formula & space group & case & functional & remark & result & experiment \\
\hline
RuIn3 & P42/mnm & +2.4% biaxial strain in the (110) plane, other dimensions held & r2SCAN meta-GGA & - & calculated smallest direct gap 0.631 eV & - \\
tetragonal SrNb5O8 & #83 & - & r2SCAN meta-GGA & - & nearest neighbours (Nb–O) 2.06 Å; nearest neighbours (Sr–O) 2.84 Å & - \\
chalcopyrite cadmium tin phosphide & - & - & r2SCAN meta-GGA & - & energy of formation -0.18 eV/atom & formation enthalpy = -89.8 kJ/mol \\
monoclinic Rb2FePu3O12 & #12 & - & r2SCAN+U & - & mean Bader basin volume (Rb) 31.0 Å³; mean Bader basin volume (Fe) 7.4 Å³; mean Bader basin volume (Pu) 13.9 Å³; mean Bader basin volume (O) 16.2 Å³ & - \\
RaPb2As2 & R-3m & - & HSE06 hybrid DFT & - & calculated layer band gap 1.02 eV & - \\
rhombohedral CaMn3Cl8 & #166 & - & r2SCAN+U+rVV10 & - & rms displacement at 298 K (Ca, c) 0.214 Å; rms displacement at 298 K (Ca, perpendicular to c) 0.111 Å; rms displacement at 298 K (Mn, c) 0.166 Å; rms displacement at 298 K (Mn, perpendicular to c) 0.116 Å; rms displacement at 298 K (Cl, c) 0.140 Å; rms displacement at 298 K (Cl, perpendicular to c) 0.131 Å & - \\
Sr2CdGe2OS6 & P-421m & on the r2SCAN structure & G0W0@PBE & - & calculated band gap 4.01 eV & band gap = 3.13 eV (powder, 295 K, diffuse reflectance) \\
stack with a mixed oxide of silver (50%) and carbon (50%) between amorphous SiO2 and amorphous HfO2 & - & - & r2SCAN meta-GGA & a learned potential made the glass & threshold shift -0.878 V; added thickness 2.86 Å; energy per cation from its crystalline oxide -0.109 eV & - \\
TaMoNiAl & F-43m & - & SOGGA11 & - & lowest optical phonon at the zone centre (negative if imaginary) 155.8 cm⁻¹ & - \\
tetragonal V5MoAl2 & #115 & - & r2SCAN meta-GGA & - & log moment slope with log volume 2.05; hydrostatic bulk modulus 177 GPa & - \\
monoclinic LaNiCu11 & #12 & - & r2SCAN meta-GGA & - & width of hyperbolic range 0.00 eV; mean interband ε2 from 800 to 2500 nm 53 & - \\
orthorhombic SrLaCu10 & #47 & - & r2SCAN meta-GGA & - & quadrupole coupling size (La) 58.3 MHz; highest NQR line (La) 12.5 MHz & - \\
orthorhombic SrCa(CO3)2 & #26 & absolute temperature 300 K & r2SCAN meta-GGA & - & isochoric heat capacity 2.18 MJ/(m³ K) & - \\
rhombohedral AuRhSe2 & #166 & - & r2SCAN meta-GGA & - & elastic constant (C11) 121 GPa; elastic constant (C12) 52.3 GPa; elastic constant (C13) 76.5 GPa; elastic constant (C33) 276 GPa; elastic constant (C44) 12.8 GPa; elastic constant (C14) -0.7 GPa & - \\
TaRuIrZn & F-43m & - & r2SCAN meta-GGA & - & bulk modulus 266 GPa & - \\
Rh3B & Imm2 & - & r2SCAN meta-GGA & - & nearest neighbours (Rh–B) 2.10 Å & - \\